DFT results

1. CeScSi (I4/mmm, no. 139), -3% biaxial strain in the (001) plane, other dimensions held: HSE06 density of states within about 0.2 eV of the Fermi energy 0.325 states/eV per atom, near-E$_F$ spin polarization 40.97 %, maximum local spin moment 1.225 Bohr magnetons; vs expt.: unstrained CeScSi (P-1): ordered moment 1.51 μB (for Ce, 1.5 K, neutron powder diffraction)
2. Ca$_4$ZrPd$_5$, (110)-oriented film, about 10 Å thick ({110} on the underlying cubic axes): SG4 (remark: doubtful) density of states within about 0.2 eV of the Fermi energy 0.541 states/eV per atom
3. Mn$_5$Fe$_3$ (Cmmm, no. 65): PBEsol (remark: doubtful) density of states within about 0.2 eV of the Fermi energy 1.504 states/eV per atom, near-E$_F$ spin polarization -24.51 %, isotropic shear modulus μ (Hill approximation) 152.0 GPa, Young's modulus E in the Hill approximation 372.9 GPa, ν$_H$ 0.227, polycrystalline longitudinal sound velocity 6.987 km/s
4. LaSiAl3 (I4mm), on the lattice of LaGaAl3: LDA density of states within about 0.2 eV of the Fermi energy 0.397 states/eV per atom
5. PdMgSn (F-43m, no. 216): PBEsol density of states within about 0.2 eV of the Fermi energy 0.428 states/eV per atom, avg. Fermi velocity v$_F$ 9.917 10⁵ m/s, isotropic shear modulus μ (Hill approximation) 29.66 GPa, Young's modulus E in the Hill approximation 79.83 GPa, elastic constant C$_{11}$ 125.4 GPa, elastic constant C$_{12}$ 66.80 GPa
6. Ba$_2$PbAl (R3m, no. 160): r2SCAN density of states within about 0.2 eV of the Fermi energy 0.692 states/eV per atom, avg. Fermi velocity v$_F$ 3.601 10⁵ m/s
7. Pt$_2$Al$_3$ (P-3m1, no. 164), +2% uniaxial strain along [11-20], other dimensions held: r2SCAN density of states within about 0.2 eV of the Fermi energy 0.169 states/eV per atom, E$_{strained}$ − E$_{unstrained}$ 5.269 meV per atom, uniaxial stress (tension positive) 5.199 GPa
8. IrCo$_2$CuAl$_4$ (R-3m, no. 166): r2SCAN density of states within about 0.2 eV of the Fermi energy 0.604 states/eV per atom
9. Mg2La3Sn (Cmmm), +1.2% uniaxial strain along [010]: HSE06 density of states within about 0.2 eV of the Fermi energy 0.706 states/eV per atom
10. YbNi$_2$Si$_2$ (I4/mmm, no. 139): HSE12s density of states within about 0.2 eV of the Fermi energy 0.462 states/eV per atom